Simulation summary

* C$_{3}$H$_{12}$GaN (R3m): r2SCAN+D3(BJ) volume 9.2 Å³/atom [lab value: volume 9.78 Å³/atom (150 K, diffraction)]
* WMnYRbO$_{6}$ (P2$_{1}$): r2SCAN+U volume 14.2 Å³/atom
* wolframite-type ferrous tungstate, (001) in-plane biaxial strain of +2.25%: r2SCAN volume 11.3 Å³/atom [lab value: unstrained FeWO4 (P2/c): volume 11.26 Å³/atom (diffraction)]
* Cs2AgF4 (Cmce): revTPSS volume 21.8 Å³/atom [lab value: Cs2AgF4 (I4/mmm): volume 21.27 Å³/atom (diffraction)]
* MgZnSn2As4 (I-4), -1% biaxial strain in the (100) plane: r2SCAN+D3(BJ)-ATM volume 25.9 Å³/atom
* PuSrNa$_{2}$S$_{4}$ (P2/m): r2SCAN volume 24.4 Å³/atom
* ThCaB$_{2}$N$_{4}$ (R32): r2SCAN volume 11.9 Å³/atom
* Mo$_{5}$Nb$_{2}$ (R$\bar{3}$m): PBEsol volume 15.9 Å³/atom
* Y4Mg3Bi (R-3m): r2SCAN volume 27.5 Å³/atom
* Cu6InGa (Pmm2): r2SCAN volume 13.0 Å³/atom
* PbZrF$_{6}$ (lead hexafluorozirconate) (Fm$\bar{3}$m): r2SCAN volume 22.4 Å³/atom
* Zn$_{3}$Au$_{2}$Sc$_{2}$ (C2/m), (100) in-plane biaxial strain of +1.2%: PET-OMAD-S (machine-learned potential) volume 17.3 Å³/atom